lithium orthoniobate (Li3NbO4) (I4/mmm), (100) slab, 4.1 Å thin film by DFT-PBEsol -> surface ionization potential 5.95 eV
ZrV5Mo6 (Immm) by DFT-r2SCAN -> DOS(E_F) 0.80 per eV per atom
InP(110) [F-43m]/MgWO4(110) [P2/c] junction by r2SCAN+rVV10 with HSE06 band edges -> E_v(InP) - E_v(MgWO4) 3.01 eV, E_c(InP) - E_c(MgWO4) -0.424 eV
chalcopyrite copper aluminum telluride, P = 1.5 GPa by DFT-PBEsol -> frequency of the lowest Γ-point optical mode (negative values denote imaginary frequencies) 54.13 cm-1, orientation-averaged phonon thermal conductivity at 300 K 13.12 W m-1 K-1, lattice thermal conductivity κ_⊥ (normal to c) at 300 K 13.27 W m-1 K-1, c-axis lattice thermal conductivity at 300 K 12.84 W m-1 K-1, isotopically pure lattice thermal conductivity κ_pure at 300 K, averaged over x, y and z 13.46 W m-1 K-1; vs expt.: CuAlTe2 (I-42d) at ambient pressure: thermal conductivity 5.6 W/(m K) (300 K, less the electrons' part); CuAlTe2 (chalcopyrite, I-42d) at ambient pressure: thermal conductivity 0.032 W/(cm K)